Q: What does B3LYP give for Sr4SiGeO8 (F222, orthorhombic) (under +1.5% shear between [100] and [001]) (remark: without LO-TO splitting)?
A: The highest optical phonon frequency at Γ is 869 cm^-1.

Task: estimate the HISS result for TiWCoCu (Pmmm) (remark: without LO-TO splitting).
Answer: highest optical phonon frequency at Γ 357 cm^-1

Task: estimate the r2SCAN result for a neutral C interstitial in LaPt2ZnSi (P4/nmm) (30-atom cell).
Answer: greatest distance moved by any host atom 0.803 Å

Task: estimate the r2SCAN+rVV10 result for the Mössbauer signal from 193Ir nuclei in Y2IrTe (R3m, rhombohedral).
Answer: chemical isomer shift of Ir relative to iridium metal 3.13 mm/s

Task: estimate the r2SCAN result for Rb2NaGaBi2 (Ibam, orthorhombic).
Answer: E_g (r2SCAN, no SOC) 0.64 eV

Q: What does PBEsol give for CdZn3S3Te (P3m1, trigonal) (+0.75% axial strain in the [1-100] direction)?
A: The calculated E_g is 0.15 eV.

Task: estimate the r2SCAN result for Hf2Ni3Cu2 (C2/m, monoclinic).
Answer: principal EFG component V_zz at the Hf site -10.8 ×10²¹ V/m², quadrupole asymmetry parameter for hafnium 0.60, absolute value of eQV_zz/h at the hafnium nucleus 878 MHz, Hf NQR frequency ν_NQR (highest line) 181 MHz, principal EFG component V_zz at the Cu site -2.39 ×10²¹ V/m² and quadrupole asymmetry parameter for copper 0.43

Task: estimate the r2SCAN result for LiSr3RuO6 (R-3c, rhombohedral) (at 300 kelvin).
Answer: frequency ω at which the normalized cumulative κ_L of 100 nm grains reaches 50% 72 cm^-1 and frequency ω at which the normalized cumulative κ_L of 100 nm grains reaches 90% 236 cm^-1

Task: estimate the r2SCAN-L result for spinel zinc thiochromite (remark: in its own antiferromagnetic order).
Answer: net magnetization 0.00 μ_B/atom
When ZnCr2S4 (Fd-3m) is measured, the saturation moment per atom is 0.8571 μB (single crystal, in a saturating field, 1.5 K, pulsed-field magnetisation).

Task: estimate the PBEsol result for Ti3InN (Pm-3m, cubic) (+1.5% axial strain in the [001] direction).
Answer: lowest zone-center optical phonon frequency (negative if imaginary) 168.7 cm^-1

Task: estimate the r2SCAN+U result for PdCrSbO6 (P42nm, tetragonal) (at 300 kelvin).
Answer: median mean free path (MFP) of heat-conducting phonons 78 nm, median group velocity of heat-carrying phonons 4.0 km s⁻¹ and κ-weighted median phonon relaxation time 19 ps

Q: What does HSE06 + SOC give for electrons in Rb3ScF6 (Fm-3m)?
A: The S (300 K, doping 1e+18 cm⁻³) is -412 uV/K, the S (300 K, doping 1e+19 cm⁻³) is -220 uV/K and the S (300 K, doping 1e+20 cm⁻³) is -73 uV/K.

Q: What does r2SCAN give for Co16Ni13 (I-43m)?
A: The saturation magnetization is 1.44 T and the degree of spin polarisation at the Fermi energy is -69 %.

Task: estimate the HSE12s result for a 2D form of Te2Se (two monolayers stacked with a 180° twist, tellurium above tellurium) (remark: doubtful).
Answer: ionization energy 5.92 eV

Task: estimate the r2SCAN result for MoMn2GaN (P4/mmm, tetragonal).
Answer: 400–700 nm absorption cross section per volume of a sphere in water in the small-particle limit 13 μm²/μm³ and 700–1350 nm absorption cross section per volume of a sphere in water in the small-particle limit 4.5 μm²/μm³

Task: estimate the r2SCAN result for BaPdZn2Ga (Imm2, orthorhombic).
Answer: K_0 52 GPa